First-principles data

Formula  Space group  System  Functional  Remark  Calculated band-gap energy [eV]  observed
KAl2Br8  P-1  -  r²SCAN+rVV10  -  0.85  -
GaGeO3  P-31m  -  G0W0 with spin-orbit coupling  -  4.76  -
HfSb  Cmcm  -  vdW-DF3-opt2  -  0.00  -
orthorhombic La2TmCuS5  Cmc2_1  -  DFT-HSE06  4f levels left out  0.34  -
triclinic sodium diselenide (NaSe)  P-1  -  LDA (VWN)  -  0.86  -
MgZnO2  P-3m1  at 20 GPa  PBE0  -  5.03  MgZnO2 (alloy, P63mc): band gap 4.5 eV (film)
tetragonal AgScI4  I-4  at a pressure of 3 GPa  DFT-HSE06  -  3.35  -
trigonal ordered Mg0.5Cd0.5S0.5Se0.5  P3m1  -  TPSSh  -  2.23  -
Y2MnCrO6  P21/c  -  DFT-HSE06  -  2.70  -
cubic Fe3Co4In  Im-3m  -  DFT-PBEsol  -  0.00  -
monoclinic ordered Ba0.5Ca0.5CoO4  C2  -  DFT-r2SCAN  -  0.16  -
orthorhombic BaAu2SnTe4  I222  -  DFT-HSE06  -  0.67  -
monoclinic C16H10O4  P2_1/c  -  DFT-HSE06  -  2.54  -
Ga2Al2As3Sb  Cmm2  +1% uniaxial strain along [010]  MN15  -  2.29  -
Zr2Ti2N3  C2/m  (001) surface, 10.2 Å film  DFT-r2SCAN  -  0.00  -
CuPt2Te4  Cmmm  -  DFT-HSE06  -  0.00  -